Calculated properties

In experiments on unstrained Cu3SbS4 (I-42m), the volume is 19.55 Å³/atom (diffraction). With PBEsol, we obtain for famatinite Cu3SbS4 (space group I-42m) (+0.8% uniaxial strain along [110]) an atomic volume of 19.0 Å3/atom. Calculations on hafnium titanium carbide (HfTi₂C₂) (space group Immm, #71) with r2SCAN yield an atomic volume of 13.2 Å3/atom. Calculations on magnesium mercury zinc sulfide (Mg₃HgZn₂S₆) (space group P1, #1) (33% unlike-species pairs, Cm ordering) with PET-MAD-S 1.6 (machine-learned potential) yield an atomic volume of 22.2 Å3/atom. With r²SCAN with HSE06 band edges, we obtain for the S vacancy in zinc beryllium sulfide (ZnBe₂S₃) (space group Fdd2, #43) (16b site (0.02, 0.42, 0.62), under growth conditions most favorable to the defect) a formation energy (charge +2, Fermi level at VBM) of -1.21 eV, a formation energy (charge +1, Fermi level at VBM) of 0.63 eV, a formation energy (charge 0, Fermi level at VBM) of 1.97 eV, a formation energy (charge -1, Fermi level at VBM) of 5.78 eV, a formation energy (charge -2, Fermi level at VBM) of 9.73 eV and a formation energy (charge -3, Fermi level at VBM) of 14.64 eV. Calculations on Pt3Bi4 (space group C2/m) with r²SCAN+rVV10 yield an average Pt Bader charge of -0.78 e and an average Bi Bader charge of 0.58 e. Calculations on wurtzite MgS (temperature: 300, grain: 20) with Boltzmann equation in PET-MAD, on a structure that the potential relaxed and DFT didn't yield a mean phonon thermal conductivity κph at 300 K and 20 nm grain size from the Boltzmann transport equation with a machine-learned interatomic potential of 9.85 W/m·K. With r2SCAN, we obtain for the (101̄4) dolomite-type MgSn(BO₃)₂ surface (terminated by 2 O, with MgSnB₂O₂ beneath) a surface energy γ of 1.06 J/m2. With r²SCAN+rVV10 with HSE06 band edges, we obtain for Li substituting for Mg in As1 Ba1 Ca1 Mg1 P1 (space group Cmc2₁, #36) (at the defect's most favorable μ limit) a formation energy ΔEf with the Fermi level at the center of the bandgap of 0.18 eV. Calculations on Yb(IO3)3·2H2O (space group P-1) with r²SCAN+rVV10 yield a Pugh's ratio B/G of 1.59, a longitudinal acoustic velocity of 3.44 km s⁻¹, a shear sound velocity of 2.01 km s⁻¹, an average elastic wave velocity vm of 2.23 km s⁻¹, a Debye characteristic temperature of 289 K and a lower limit of lattice thermal conductivity of 0.79 W/m·K. With r²SCAN+rVV10, we obtain for thallium yttrium bismuth telluride (Tl₄Y₃BiTe₈) (space group R3̄m, #166) an average Tl Bader charge of 0.49 e, an average Y Bader charge of 1.86 e, an average Bi Bader charge of 0.87 e and an average Te Bader charge of -1.05 e. Calculations on the Sr-Sc-Ag compound SrScAg₅ (space group I4̄m2, #119) with HSE06 yield an E_form of -0.15 eV atom⁻¹. Calculations on cubic TaN with r2SCAN yield a solar absorptance αs (flat surface) of 7 %, a visible light transmittance of a film 200 nm thick of 0.00 %, a plasmonic quality factor −ε1/ε2 at 555 nm of 3.75, an optical reflectivity at a wavelength of 555 nm of 90 % and a variation of reflectance R with polarisation at 555 nm of 0 points. With r²SCAN+rVV10, we obtain for Zn3BeSe4 (space group I-42m) a modulus of elasticity in shear of 35 GPa and a Young's modulus E of 90 GPa. With r²SCAN+rVV10, we obtain for monolayer BiOCl on Bi(01-12) an unrelaxed work of adhesion of 0.248 J/m2 and a work function Φ of the contact of 4.238 eV. With ensemble Monte Carlo (on r²SCAN's valleys corrected by HSE06), we obtain for cadmium zinc sulfide (Cd₃ZnS₄) (space group P6₃mc, #186) an electron drift velocity reduction from E_peak to 2E_peak of 33 %, a peak electron drift velocity of 1.97 10⁷ cm/s, a field strength at which the electron drift velocity rises to 90% of its maximum of 48 kV/cm, a longitudinal electron mobility (∥ E, Monte Carlo) of 540 cm²/Vs, a field strength at which the electron drift velocity vd peaks of 63 kV/cm and an average electron energy at 100 kV/cm of 0.983 eV. Calculations on N1 Nb1 O3 Ti1 (space group P2₁, #4) with r2SCAN yield an atomic volume of 11.0 Å3/atom.